DFT results

When monoclinic MnVCo6In4 in C2/m is calculated with GAM (remark: doubtful), the enthalpy of formation is 0.07 eV atom⁻¹. We ran DFT-r2SCAN on orthorhombic Sc2Ru3Al in Cmmm and found that its enthalpy of formation is -0.61 eV atom⁻¹. We ran TM on tetragonal Ta3Au2 in I4/mmm and found that its enthalpy of formation is -0.14 eV atom⁻¹. When rhombohedral LaTlSeTe in R3m is calculated with DFT-HSE06, the enthalpy of formation is -1.48 eV atom⁻¹. We ran SCAN+rVV10 on orthorhombic ordered SnSe0.6Te0.4 in Immm and found that its enthalpy of formation is -0.29 eV atom⁻¹. When rhombohedral GaAl4Sb2As3 in R3m is calculated with DFT-HSE06 (remark: doubtful: it includes the strain energy of another functional's geometry), the enthalpy of formation is -0.42 eV atom⁻¹. We ran DFT-PBEsol on tetragonal ordered ZnSe0.2Te0.8 in I-4 and found that its enthalpy of formation is -0.45 eV atom⁻¹. We ran r2SCAN+rVV10 on orthorhombic Ba2GeO4 (barium orthogermanate) in Pna2_1 and found that its enthalpy of formation is -2.78 eV atom⁻¹. When cotunnite-type PbBr2 in Pnma is calculated with vdW-DF3-opt2, the enthalpy of formation is -0.93 eV atom⁻¹. Experiment gives it a formation enthalpy of -278.7 kJ/mol (standard enthalpy quoted from a thermochemical table). When cubic ScMgNiIn in F-43m is calculated with DFT-HSE06, the enthalpy of formation is -0.30 eV atom⁻¹. When tetragonal BaSrCa2Cu in P4/mmm is calculated with rMS-RPBEl, the enthalpy of formation is 0.02 eV atom⁻¹. When monoclinic LaFeC2 in Cc is calculated with DFT-PBEsol, the enthalpy of formation is -0.24 eV atom⁻¹. We ran DFT-r2SCAN on cubic Tl4CaCd3F12 in Im-3m and found that its enthalpy of formation is -2.50 eV atom⁻¹. When rhombohedral Ba4AuBi2 in R-3m is calculated with r2SCAN+rVV10, the enthalpy of formation is -1.01 eV atom⁻¹. We ran r2SCAN+rVV10 on trigonal AlGeO3 in P-31m and found that its enthalpy of formation is -2.51 eV atom⁻¹. We ran DFT-r2SCAN on monoclinic Cu2Al2GeO6 in C2/m (remark: doubtful: it includes the strain energy of another functional's geometry) and found that its enthalpy of formation is -2.12 eV atom⁻¹.